DFT results

Crystal  Space group  System  Method  Remark  Result  measured
hexagonal tungstia  P6/mmm  -  r²SCAN+U  -  crystallographic density Dx 6.44 g cm⁻³  WO3 (P21/c): density = 7.16 g/cm³ (specific gravity)
cubic Sr2Si  Fm-3m  -  DFT-PBEsol  -  atomic volume 35.8 A^3/atom  Sr2Si (Pnma): volume = 33.35 Å³/atom (diffraction)
trigonal CrHfTaO₆  P312  -  DFT-PBE  -  atomic volume 11.5 A^3/atom  -
TaSbO4  C2/c  -  r²SCAN+D4  -  net magnetization 0.00 μ_B/atom  -
TlSbSeS  R3m  -  DFT-PBE  -  formation enthalpy -0.34 eV per atom  -
monoclinic ordered CoAs₀.₂₅P₀.₇₅  Pm  -  DFT-r2SCAN  -  net magnetization 0.15 μ_B/atom  -
Ca2CuSi  Amm2  -  DFT-r2SCAN  -  formation enthalpy -0.36 eV per atom  -
orthorhombic SrGeF₄  Cmcm  -  DD-r²SCANH with spin-orbit coupling  -  theoretical band gap 7.22 eV  -
rhombohedral NaPaO₃  R3̄  -  DFT-PBEsol  -  formation enthalpy -3.04 eV per atom  -
La4Ga9Ge  Amm2  -  DFT-r2SCAN  -  crystallographic density Dx 6.63 g cm⁻³; energy relative to competing phases 10 meV/atom; cohesive energy 3.97 eV per atom; D(EF) 0.32 per eV per atom  -
Sc2OsGa  Fm-3m  -  DFT-r2SCAN  -  crystallographic density Dx 8.39 g cm⁻³; energy relative to competing phases 63 meV/atom; cohesive energy 5.33 eV per atom; D(EF) 0.48 per eV per atom  -
rock-salt sodium bromide  -  -  WC  -  theoretical band gap 4.08 eV  band gap = 7.7 eV (single crystal)
spinel manganese gallium oxide  -  neutral missing Mn atom, 28 atoms per supercell  DFT-PBE  -  average outward displacement of the defect's nearest neighbors 0.123 Å; maximum host-atom displacement 0.239 Å  -
tetragonal Ti₂NbIn  P4/mmm  -  DFT-r2SCAN  -  crystallographic density Dx 6.94 g cm⁻³; D(EF) 0.996 per eV per atom  -
rhombohedral LuAlN₂  R3̄m  -  HSEsol  -  net magnetization 0.00 μ_B/atom  -
Ti4C3N  Pm-3m  -  DFT-PBEsol  -  electrical resistivity due to phonon scattering at 300 K along the least resistive direction 14.57 uOhm cm; electrical resistivity anisotropy ratio (max/min) 1.00; electron-phonon resistivity at 77 K in the Ziman approximation 0.61 uOhm cm; phonon-limited (1/ρ)(dρ/dT) at T = 300 K 0.53 % per K; τ_Drude(300 K) 15.0 fs; PBEsol plasma energy 4.73 eV  -
zinc monoxide  -  -  AMSET in r²SCAN  -  electron mobility μe (T = 300 K) 363 cm²/Vs; carrier mobility μ for holes at 300 K 14 cm²/Vs  electron mobility = 200 cm²/(V s) (zincite, lattice mobility), hole mobility = 8 cm²/(V s) (298 K)
trigonal LiAcTe₂  P3m1  -  DFT-HSE06  -  theoretical lowest direct bandgap 2.90 eV  -
In2SeS  Pm  sheet, 1 layer  r²SCAN+D3(BJ)  -  cleavage energy Ecl 0.25 J/m^2  -
cubic Ba₂HfSnO₆  Fm3̄m  -  DFT-HSE06  -  net magnetization 0.00 μ_B/atom  -
Na2(HF)4F2·H2O  C2  -  r²SCAN+rVV10  -  crystallographic density Dx 2.02 g cm⁻³; energy relative to competing phases 44 meV/atom; cohesive energy 3.56 eV per atom  -
trigonal LiBeNbO₃  P3m1  -  DFT-r2SCAN  -  crystallographic density Dx 4.96 g cm⁻³; energy relative to competing phases 74 meV/atom; cohesive energy 6.05 eV per atom  -
trigonal LaYCCl₂  P3m1  -  HSE06+D3  -  theoretical lowest direct bandgap 1.44 eV; crystallographic density Dx 4.51 g cm⁻³  -
LaPt2Cd3  P6/mmm  -  DFT-r2SCAN  -  maximum zone-center phonon frequency without the nonanalytic correction 216 cm^-1; frequency of the lowest-lying optical mode 46 cm^-1; frequency ω for in-phase motion of lanthanum and its periodic copies 78 cm^-1  -
monoclinic Ba(IO₃)(NO₃)  Cm  -  r²SCAN+rVV10  -  atomic volume 16.4 A^3/atom  -
cubic RhIrCuGe  F4̄3m  -  DFT-r2SCAN  -  formation enthalpy -0.25 eV per atom  -
trigonal Ag₉Cu₈Ga₂₁O₃₆  P3̄m1  -  DFT-r2SCAN  the magnetic order is undecided  net magnetization 0.00 μ_B/atom  -
RuO2  P42/mnm  at 1.5 GPa  DFT-PBEsol  -  D(E) averaged from about 0.2 eV below to about 0.2 eV above EF 0.554 states/eV per atom; ħω_p (directional average) 3.649 eV; intraband plasma frequency ωp (E ∥ ab) 3.653 eV; ħω_p,c 3.641 eV; direction-averaged ρλ 11.73 10⁻¹⁶ Ω m²; ρλ perpendicular to the c-axis 12.00 10⁻¹⁶ Ω m²  RuO2 (P42/mnm) at ambient pressure: plasma energy = 5.22 eV (Drude term of Drude-Lorentz fit, bulk), plasma energy = 3.16 eV (in the basal plane, reflectivity)
tetragonal V₅Ni₄P₄  I4/m  -  a learned potential, Reuss's bound at 300 K, on a structure that the potential relaxed and DFT didn't  -  KR (300 K, MLIP) 204.1 GPa  -
rhombohedral ordered In₀.₅Ga₀.₅Te  R3m  -  DFT-r2SCAN  -  theoretical band gap 0.37 eV  -
trigonal barium metaantimonate  P3̄1m  at the lattice parameters of SrSb₂O₆  DFT-PBEsol  -  electron effective mass 0.42 m₀  -
CsPbBi  Imm2  -  r²SCAN+rVV10  -  crystallographic density Dx 7.26 g cm⁻³; cohesive energy 2.56 eV per atom  -